| crystal | symmetry | case | method | result | experiment |
|---|---|---|---|---|---|
| Na4LaAc3Te8 | R-3m | - | r2SCAN+rVV10 | formation energy -1.65 eV per atom | - |
| ZnCr2VO6 | P1 | - | r2SCAN+U | mean Bader charge (Zn) 1.37 e; mean Bader charge (Cr) 1.89 e; mean Bader charge (V) 2.18 e; mean Bader charge (O) -1.22 e | - |
| TiTaZn4 | F-43m | - | r²SCAN | quadrupole coupling size (Ta) 515 MHz; highest NQR line (Ta) 110 MHz; field gradient Vzz (Zn) 4.08 ×10²¹ V/m²; field gradient's asymmetry (Zn) 0.00; quadrupole coupling size (Zn) 12.0 MHz; highest NQR line (Zn) 3.61 MHz | - |
| W2MoAl | Ama2 | - | r²SCAN | quadrupole coupling size (Al) 0.695 MHz; highest NQR line (Al) 0.186 MHz | - |
| L12 TiIr3 | Pm-3m | at 10 GPa | vdW-DF2 | density of states within about 0.2 eV of the Fermi level 0.776 states/eV per atom; mean Fermi velocity 4.506 10⁵ m/s | - |
| Cs2BaI4 | C2 | - | diffusion Monte Carlo on cohesion (with LDA's fixed nodes, against r2SCAN) | correction by diffusion Monte Carlo to the cohesive energy 0.06 eV per atom | - |
| NaCl-type HoSb | - | - | r2SCAN+rVV10 | volume 28.8 Å³ per atom | volume = 28.79 Å³/atom (diffraction) |
| CsBiBe2Cl8 | R-3 | - | r2SCAN+rVV10 | mean Bader charge (Cs) 0.89 e; mean Bader charge (Bi) 1.80 e; mean Bader charge (Be) 1.72 e; mean Bader charge (Cl) -0.77 e | - |
| WGeSi | I4mm | - | WC | theoretical band gap 0.00 eV | - |
| DyMn6Ge6 | P6/mmm | - | r²SCAN | field gradient Vzz (Mn) -4.21 ×10²¹ V/m²; field gradient's asymmetry (Mn) 0.73; quadrupole coupling size (Mn) 33.6 MHz; highest NQR line (Mn) 9.29 MHz | - |
| K2NaH2F | Cm | -1.2% biaxial strain in the (001) plane | mBEEF | theoretical band gap 4.13 eV | - |
| C6Al2Cl10N2S4 | P-1 | - | PET-MAD-S 1.6+D3(BJ) (machine-learned potential) | volume 21.8 Å³ per atom | volume = 22.63 Å³/atom (293 K, diffraction) |